DFT results

r2SCAN+U gives Li2 O6 Pu1 Sc1 [R3] a V_zz(Sc) of -0.193 ×10²¹ V/m², a η_Q(Sc) of 0.00, an absolute value of the nuclear quadrupole coupling constant of scandium of 1.03 MHz and a highest Sc NQR frequency of 0.220 MHz.

r²SCAN predicts that Nb1 Ni5 [Cmmm] has a calculated E_gap of 0.00 eV.

r2SCAN+U gives Hg1 Mo1 O8 S2 [R-3] an electron band mass of 3.30 mₑ.

r2SCAN+rVV10 predicts that Br6 Li2 U1 [P-31c] has a magnetic polarization J of 0.091 T.

WC predicts that Te1 Zr1 [P-6m2] (-0.75% uniaxial strain along [11-20]) has a volume per atom of 23.7 A^3/atom. In experiments on unstrained Te1 Zr1 (P-6m2), the volume is 23.68 Å³/atom (diffraction).

r²SCAN predicts that Ag1 Ca1 F4 [I4/mcm] has a formation enthalpy of -2.77 eV per atom.

r²SCAN gives Fe6BP2 [P-62m] a magnetic polarization J of 1.53 T and a spin polarization P at the Fermi energy of -58 %.

r²SCAN predicts that VWCr3 [Cmcm] has a bulk modulus of 165 GPa.